Computed values

Crystal; Symmetry; Case; Method; Result; measured
Sn₃PdSr₃Ge₂; P6̄2m; -; r²SCAN; "energy above the convex hull 62 meV per atom; cohesive energy 3.64 eV per atom; DOS at the Fermi level 0.35 per eV per atom; unrenormalised electronic heat capacity coefficient 7.47 mJ/(mol K²); density ρ 6.14 g cm⁻³; formation energy with SOC -0.637 eV per atom"; -
SnCSi6; P-42m; -; PET-OMAD-S (machine-learned potential); "lowest optical phonon frequency at Γ (imaginary shown as negative) 76.58 cm^-1; linear CTE α_avg (300 K) 3.338 ppm/K; Gruneisen gamma at 300 K 0.526; C_p at 300 K 161.12 J/(mol K); third-law entropy at 298.15 K 174.64 J/(mol K)"; -
GaRh₅Nb₂; Pbam; -; r²SCAN; "energy above the convex hull 0.0 meV per atom; cohesive energy 6.01 eV per atom; DOS at the Fermi level 0.18 per eV per atom; unrenormalised electronic heat capacity coefficient 3.44 mJ/(mol K²); density ρ 10.96 g cm⁻³"; -
GaInZnSc; Pmmm; -; r²SCAN; "energy above the convex hull 36 meV per atom; cohesive energy 3.11 eV per atom; DOS at the Fermi level 0.29 per eV per atom; unrenormalised electronic heat capacity coefficient 2.72 mJ/(mol K²); density ρ 6.65 g cm⁻³"; -
GaRuMnNb; F4̄3m; (001) biaxial strain, ε = -3%; PBEsol+DMFT; Sommerfeld coefficient γ 23.048 mJ/(mol K²); -
BiAuSc2O6; Cm; -; PET-MAD, harmonic, at constant volume, on a structure that the potential relaxed and DFT didn't; harmonic phonon heat capacity at 298 K calculated with a machine-learned potential 199 J/(mol K); -
Sr2MnTiO6; P4/mmm; -; harmonic phonons (r2SCAN, with PBEsol+U's Born charges); "edge wavenumber ratio ν_high/ν_low for the first gap in the r2SCAN lattice vibration spectrum (1 in the absence of a gap) 1.28; DFT-r2SCAN zero point energy 61.7 meV per atom; r2SCAN vibrational entropy at 298 K 202 J/(mol K); harmonic phonon specific heat C_ph at 298 K using the r2SCAN functional 198 J/(mol K)"; -
layered perovskite RuSr₂O₄; -; P = 15 GPa; PBEsol+DMFT; Sommerfeld coefficient γ 14.119 mJ/(mol K²); RuSr2O4 (I4/mmm): Sommerfeld coefficient 38.22 mJ/(mol K²) (from 1.5 to 7 K, from the heat capacity, on a single crystal)
Au₃CuTiZr; Imm2; -; PBEsol+DMFT; Sommerfeld coefficient γ 17.214 mJ/(mol K²); -
Pd₃TeS₄Se; R3; -; PBEsol+DMFT; Sommerfeld coefficient γ 9.036 mJ/(mol K²); -
Sn4As3; R-3m; -; Eliashberg theory (on r2SCAN's linear response, with PBEsol's spin-orbit correction); "Sommerfeld coefficient γ (r2SCAN, SOC-corrected where applicable) 7.45 mJ/(mol K²); anisotropic Migdal–Eliashberg critical temperature T_c (r²SCAN, SOC-corrected where applicable) 1.0 K; electron-phonon coupling constant λ 0.51; superconducting critical temperature T_c from the isotropic Eliashberg equations 0.9 K; defect-free London length λ_L calculated with r2SCAN, including the spin-orbit correction if any 49 nm; clean-limit coherence length (r2SCAN, with any SOC correction) 885 nm"; Sommerfeld coefficient 6.657 mJ/(mol K²) (in a structure assigned to a non-centrosymmetric group, from 0.37 to 2 K, by heat capacity, on a single crystal), superconducting temperature 1.2 K (laitakarite type)
Ni(O2)2F2; Pca21; -; r2SCAN+rVV10; "heat capacity at 50 K and constant volume 42.0 J/(mol K); heat capacity at 100 K and constant volume 83.3 J/(mol K); heat capacity at 200 K and constant volume 123.9 J/(mol K); heat capacity at 298 K and constant volume 140.7 J/(mol K); heat capacity at 600 K and constant volume 158.9 J/(mol K); heat capacity at 1000 K and constant volume 167.3 J/(mol K)"; -